Simulation summary

| formula | space group | system | theory | remark | electrical resistivity at 300 K [micro-ohm cm] | experiment |
|---|---|---|---|---|---|---|
| TaP | Pnma | - | DFT (PBEsol) | - | 45.5 | TaP (I41md): resistivity 77.98 μΩ cm (single crystal, in the basal plane, 300 K, dc transport in a PPMS) |
| tetragonal Ni2AuGa | P4/mmm | - | DFT (PBEsol) | - | 29.4 | - |
| orthorhombic ordered Zr0.5Ti0.5Si | Pmc2_1 | - | r2SCAN meta-GGA | - | 22.8 | - |
| trigonal BaScCu2Ge2 | P-3m1 | - | r2SCAN meta-GGA | - | 31.4 | - |
| fluorite-type LuH2 | Fm-3m | - | DFT (PBEsol) | - | 11.5 | resistivity 9.3 μΩ cm (cubic fluorite, 295 K, four-probe resistivity) |
| orthorhombic Y2ZnSi2 | Immm | - | r2SCAN meta-GGA | - | 41.2 | - |
| rhombohedral Sc3C | R-3c | on the lattice of Sc3O | DFT (PBEsol) | doubtful | 128.9 | - |
| Pd3In | Pm-3m | - | r2SCAN meta-GGA | - | 10.0 | - |
| ZrTiAg2Cu2In2 | P-4m2 | on the lattice of ZrTiPd2Cu2In2 | r2SCAN meta-GGA | - | 21.4 | - |
| TiCuSiP | P4/nmm | on the lattice of ZrCuSiP | DFT (PBEsol) | - | 32.1 | - |
| hexagonal Y3Pt2CuAl3 | P-62m | - | r2SCAN meta-GGA | - | 25.9 | - |
| CaPt3Ga4 | P4/mmm | on the lattice of SrPt3Ga4 | r2SCAN meta-GGA | - | 19.5 | - |
| tetragonal Ca2Pt3ZnSi4 | P-4m2 | - | r2SCAN meta-GGA | - | 24.0 | - |
| tetragonal EuOs2P2 | I4/mmm | - | DFT (PBEsol) | - | 17.0 | - |
| InTe | Fm-3m | - | r2SCAN meta-GGA | - | 25.0 | - |
| RhAuZn2 | P4/mmm | - | r2SCAN meta-GGA | - | 7.3 | - |